DFT results

r2SCAN shifted to the HSE06 gap run on Cs3H15N4 (I-43d, cubic) finished: static refractive index n(0) = 1.65, optical dielectric constant = 2.72, optical constant n at 589 nm = 1.68, Abbe number = 30, direct absorption onset at α = 1 μm⁻¹ = 5.23 eV, theoretical energy difference ΔE (absorption onset minus band gap) = 0.00 eV
r2SCAN shifted to the HSE06 gap run on LiMo2O8Sc (P-3m1, trigonal) finished: static refractive index n(0) = 1.99, optical dielectric constant = 3.94, optical constant n at 589 nm = 2.04, birefringence Δn at long wavelengths = 0.035, 589 nm birefringence = 0.034, Abbe number = 28
r2SCAN shifted to the HSE06 gap run on CsO6SbTe (P312, trigonal) finished: static refractive index n(0) = 1.71, optical dielectric constant = 2.94, optical constant n at 589 nm = 1.74, birefringence Δn at long wavelengths = 0.044, 589 nm birefringence = 0.047, Abbe number = 42
r2SCAN+rVV10 shifted to the HSE06 gap run on BaZrS3 (Cc) finished: static refractive index n(0) = 2.77, optical dielectric constant = 7.66, optical constant n at 589 nm = 2.67, birefringence Δn at long wavelengths = 0.308, 589 nm birefringence = 0.332, direct absorption onset at α = 1 μm⁻¹ = 1.02 eV
r2SCAN+rVV10 shifted to the HSE06 gap run on Cl6RaSn2 (C2/m, monoclinic) finished: static refractive index n(0) = 1.99, optical dielectric constant = 3.98, optical constant n at 589 nm = 2.07, birefringence Δn at long wavelengths = 0.150, 589 nm birefringence = 0.194, Abbe number = 18
r2SCAN+rVV10 shifted to the HSE06 gap run on AgCl4Re (P-1, triclinic) finished: static refractive index n(0) = 2.22, optical dielectric constant = 4.91, optical constant n at 589 nm = 2.42, birefringence Δn at long wavelengths = 0.191, 589 nm birefringence = 0.360, direct absorption onset at α = 1 μm⁻¹ = 2.56 eV
r2SCAN shifted to the HSE06 gap run on N2O5Zr4 (P1, triclinic) finished: static refractive index n(0) = 2.36, optical dielectric constant = 5.57, optical constant n at 589 nm = 2.44, birefringence Δn at long wavelengths = 0.050, 589 nm birefringence = 0.061, Abbe number = 24
r2SCAN shifted to the HSE06 gap run on NaYIn4S8 (R3m) finished: static refractive index n(0) = 2.46, optical dielectric constant = 6.03, optical constant n at 589 nm = 2.68, birefringence Δn at long wavelengths = 0.024, 589 nm birefringence = 0.024, direct absorption onset at α = 1 μm⁻¹ = 1.84 eV
r2SCAN+rVV10 shifted to the HSE06 gap run on PbS (P21/m, monoclinic) finished: static refractive index n(0) = 3.00, optical dielectric constant = 9.03, optical constant n at 589 nm = 3.48, birefringence Δn at long wavelengths = 0.219, 589 nm birefringence = 0.338, direct absorption onset at α = 1 μm⁻¹ = 1.53 eV [observed: PbS (Fm-3m): refractive index = 4.1, electronic permittivity = 17.2]
r2SCAN shifted to the HSE06 gap + spin-orbit coupling run on At3Fr2K (P-3m1, trigonal) finished: static refractive index n(0) = 1.84, optical dielectric constant = 3.40, optical constant n at 589 nm = 1.93, birefringence Δn at long wavelengths = 0.013, 589 nm birefringence = 0.017, Abbe number = 12
r2SCAN shifted to the HSE06 gap run on CaCuGaLaO5 (Cm, monoclinic) finished: static refractive index n(0) = 2.02, optical dielectric constant = 4.06, optical constant n at 589 nm = 2.09, birefringence Δn at long wavelengths = 0.212, 589 nm birefringence = 0.284, Abbe number = 16
r2SCAN+rVV10 shifted to the HSE06 gap run on HgTeCl (C2/m) finished: static refractive index n(0) = 2.71, optical dielectric constant = 7.35, optical constant n at 589 nm = 3.07, birefringence Δn at long wavelengths = 0.718, 589 nm birefringence = 1.026, direct absorption onset at α = 1 μm⁻¹ = 1.56 eV
r2SCAN shifted to the HSE06 gap + spin-orbit coupling run on Pb2S4Si (P21/c, monoclinic) finished: static refractive index n(0) = 2.69, optical dielectric constant = 7.26, optical constant n at 589 nm = 2.99, birefringence Δn at long wavelengths = 0.126, 589 nm birefringence = 0.196, direct absorption onset at α = 1 μm⁻¹ = 2.61 eV
r2SCAN shifted to the HSE06 gap run on Cd2OS (Cm) finished: static refractive index n(0) = 2.35, optical dielectric constant = 5.53, optical constant n at 589 nm = 2.42, birefringence Δn at long wavelengths = 0.027, 589 nm birefringence = 0.178, direct absorption onset at α = 1 μm⁻¹ = 1.26 eV
r2SCAN shifted to the HSE06 gap run on Ac2NaNbO6 (P21/c, monoclinic) finished: static refractive index n(0) = 2.03, optical dielectric constant = 4.12, optical constant n at 589 nm = 2.07, birefringence Δn at long wavelengths = 0.026, 589 nm birefringence = 0.029, Abbe number = 35
r2SCAN shifted to the HSE06 gap run on F6MgPd (P-31c, trigonal) finished: static refractive index n(0) = 1.71, optical dielectric constant = 2.93, optical constant n at 589 nm = 1.75, birefringence Δn at long wavelengths = 0.003, 589 nm birefringence = 0.002, Abbe number = 27
r2SCAN+U shifted to the HSE06 gap run on Ni4O5Zn (C2/m, monoclinic) finished: static refractive index n(0) = 2.16, optical dielectric constant = 4.67, optical constant n at 589 nm = 2.22, birefringence Δn at long wavelengths = 0.002, 589 nm birefringence = 0.002, Abbe number = 25
r2SCAN+rVV10 shifted to the HSE06 gap run on C2H4O6P2Sn2 (P21/c, monoclinic) finished: static refractive index n(0) = 1.84, optical dielectric constant = 3.39, optical constant n at 589 nm = 1.88, birefringence Δn at long wavelengths = 0.027, 589 nm birefringence = 0.032, Abbe number = 31
r2SCAN+rVV10 shifted to the HSE06 gap run on Ga2Se4Sr (Cccm, orthorhombic) finished: static refractive index n(0) = 2.42, optical dielectric constant = 5.86, optical constant n at 589 nm = 2.56, birefringence Δn at long wavelengths = 0.195, 589 nm birefringence = 0.230, Abbe number = 14
r2SCAN shifted to the HSE06 gap run on Bi3O9TaTi (P21, monoclinic) finished: static refractive index n(0) = 2.33, optical dielectric constant = 5.41, optical constant n at 589 nm = 2.40, birefringence Δn at long wavelengths = 0.044, 589 nm birefringence = 0.052, Abbe number = 25
r2SCAN shifted to the HSE06 gap run on LiLa2RuO6 (P21/c) finished: static refractive index n(0) = 2.31, optical dielectric constant = 5.33, optical constant n at 589 nm = 2.44, birefringence Δn at long wavelengths = 0.040, 589 nm birefringence = 0.067, direct absorption onset at α = 1 μm⁻¹ = 2.82 eV
r2SCAN+rVV10 shifted to the HSE06 gap run on BrI2Ir (C2/m, monoclinic) finished: static refractive index n(0) = 2.55, optical dielectric constant = 6.51, optical constant n at 589 nm = 2.81, birefringence Δn at long wavelengths = 0.281, 589 nm birefringence = 0.388, direct absorption onset at α = 1 μm⁻¹ = 2.50 eV
r2SCAN shifted to the HSE06 gap run on F5KORb2Ru (I4mm, tetragonal) finished: static refractive index n(0) = 1.56, optical dielectric constant = 2.44, optical constant n at 589 nm = 1.58, birefringence Δn at long wavelengths = 0.142, 589 nm birefringence = 0.160, Abbe number = 44
r2SCAN shifted to the HSE06 gap + spin-orbit coupling run on La2BiH2I (P-3m1) finished: static refractive index n(0) = 3.16, optical dielectric constant = 9.98, optical constant n at 589 nm = 3.29, birefringence Δn at long wavelengths = 0.011, 589 nm birefringence = 0.418, direct absorption onset at α = 1 μm⁻¹ = 1.34 eV
r2SCAN+rVV10 shifted to the HSE06 gap run on C6H2CaO4S (Pbcm) finished: static refractive index n(0) = 1.89, optical dielectric constant = 3.57, optical constant n at 589 nm = 1.96, birefringence Δn at long wavelengths = 0.383, 589 nm birefringence = 0.467, Abbe number = 15
r2SCAN shifted to the HSE06 gap run on As3Ir (Im-3, cubic) finished: static refractive index n(0) = 3.88, optical dielectric constant = 15.1, optical constant n at 589 nm = 4.36, direct absorption onset at α = 1 μm⁻¹ = 0.87 eV, theoretical energy difference ΔE (absorption onset minus band gap) = 0.12 eV, direct absorption onset at α = 10 μm⁻¹ = 2.28 eV
r2SCAN shifted to the HSE06 gap run on NaCuHg2F8 (Cmmm) finished: static refractive index n(0) = 1.81, optical dielectric constant = 3.28, optical constant n at 589 nm = 1.99, birefringence Δn at long wavelengths = 0.087, 589 nm birefringence = 0.163, direct absorption onset at α = 1 μm⁻¹ = 2.62 eV
r2SCAN+rVV10 shifted to the HSE06 gap run on MgBr2·H2O (Pnma) finished: static refractive index n(0) = 1.74, optical dielectric constant = 3.02, optical constant n at 589 nm = 1.77, birefringence Δn at long wavelengths = 0.018, 589 nm birefringence = 0.020, Abbe number = 41
r2SCAN+U shifted to the HSE06 gap run on Pb2CeCrO6 (P21/c) finished: static refractive index n(0) = 2.65, optical dielectric constant = 7.04, optical constant n at 589 nm = 2.68, birefringence Δn at long wavelengths = 0.160, 589 nm birefringence = 0.432, direct absorption onset at α = 1 μm⁻¹ = 1.60 eV
r2SCAN+rVV10 shifted to the HSE06 gap run on BaCuLaSe3 (Cmcm, orthorhombic) finished: static refractive index n(0) = 2.54, optical dielectric constant = 6.43, optical constant n at 589 nm = 2.75, birefringence Δn at long wavelengths = 0.087, 589 nm birefringence = 0.091, direct absorption onset at α = 1 μm⁻¹ = 2.47 eV
r2SCAN+rVV10 shifted to the HSE06 gap run on C12H34Cl2N2O2 (P-1, triclinic) finished: static refractive index n(0) = 1.57, optical dielectric constant = 2.47, optical constant n at 589 nm = 1.59, birefringence Δn at long wavelengths = 0.015, 589 nm birefringence = 0.015, Abbe number = 63
r2SCAN shifted to the HSE06 gap run on Sr2(Se2O5)(SeO3) (P-1) finished: static refractive index n(0) = 1.77, optical dielectric constant = 3.15, optical constant n at 589 nm = 1.80, birefringence Δn at long wavelengths = 0.120, 589 nm birefringence = 0.135, Abbe number = 36